{"formula": "KZnP", "sg": "P6_3/mmc, #194", "xc": "PBEsol", "volume [A^3/atom]": 23.7, "observed": "volume = 24.48 Å³/atom (diffraction)"}
{"formula": "C4H6", "sg": "C2/m, #12", "case": "(001) biaxial strain, ε = -1.5%", "xc": "r2SCAN+D3(BJ)", "remark": "doubtful", "volume [A^3/atom]": 8.5}
{"formula": "Tl3NbSe4", "sg": "I-43m, #217", "xc": "r2SCAN+rVV10", "volume [A^3/atom]": 30.3}
{"formula": "SrPd7Bi2P2", "sg": "C2/m", "xc": "r2SCAN", "volume [A^3/atom]": 19.7}
{"formula": "Al2BiP", "sg": "I-42d, #122", "xc": "r2SCAN", "volume [A^3/atom]": 25.5}
{"formula": "Hg2Zn3SSe4", "sg": "R3m", "case": "+1.2% biaxial strain in the (11-20) plane", "xc": "HSE06", "volume [A^3/atom]": 25.2}
{"formula": "YPtSb", "sg": "F-43m, #216", "xc": "HSEsol", "volume [A^3/atom]": 23.0, "observed": "volume = 23.05 Å³/atom (diffraction)"}
{"formula": "α-KHoW2O8", "xc": "r2SCAN", "volume [A^3/atom]": 13.0}
{"formula": "BaIr2B2", "sg": "I4/mmm", "xc": "PET-OMat-S (machine-learned potential)", "volume [A^3/atom]": 18.3}
{"formula": "Ba6BiTe2At3", "sg": "C2/m, #12", "xc": "r2SCAN+rVV10", "volume [A^3/atom]": 44.8}
{"formula": "Ga2Al3As5", "sg": "I-4m2, #119", "xc": "GFN1-xTB (tight binding)", "volume [A^3/atom]": 22.6}
{"formula": "LiHfPd6", "sg": "P4/mmm", "xc": "r2SCAN", "volume [A^3/atom]": 15.2}
{"formula": "Fe2Co9Pd", "sg": "P3m1", "case": "+2% uniaxial strain along [0001]", "xc": "EAM (force field)", "volume [A^3/atom]": 11.7}
{"formula": "HfRh4Zn2Ga", "sg": "P4/mmm", "xc": "r2SCAN", "volume [A^3/atom]": 14.2}
{"formula": "La4Mg5Sn6", "sg": "Cmc21", "xc": "r2SCAN", "volume [A^3/atom]": 28.9}
{"formula": "Sr6Ag5Sn", "sg": "Cmmm, #65", "xc": "r2SCAN", "volume [A^3/atom]": 30.3}
{"formula": "Ca2TaMoO6", "sg": "P21/c", "xc": "r2SCAN+U", "volume [A^3/atom]": 12.3}
{"formula": "CdHg2ZnS4", "sg": "Ama2, #40", "xc": "Stillinger-Weber (force field)", "volume [A^3/atom]": 23.7}
{"formula": "TaPd7", "sg": "I4/mmm, #139", "case": "(110) biaxial strain, ε = -1.5%", "xc": "PBEsol", "volume [A^3/atom]": 14.6}
{"formula": "In5As3Sb2", "sg": "R3m, #160", "xc": "PBEsol", "volume [A^3/atom]": 30.7}
{"formula": "2H-CuAlO2", "sg": "P63/mmc", "case": "-3.6% biaxial strain in the (11-20) plane", "xc": "r2SCAN+D3(BJ)-ATM", "volume [A^3/atom]": 9.3, "observed": "unstrained CuAlO2 (P63/mmc): volume = 9.99 Å³/atom (diffraction)"}
{"formula": "KTbTe4", "sg": "P4/nbm, #125", "xc": "r2SCAN+rVV10", "volume [A^3/atom]": 33.5}
{"formula": "WMo5N3", "sg": "P3m1, #156", "xc": "HSE06", "volume [A^3/atom]": 11.7}
{"formula": "CoNi2Pd", "sg": "P4/mmm, #123", "xc": "r2SCAN", "volume [A^3/atom]": 11.8}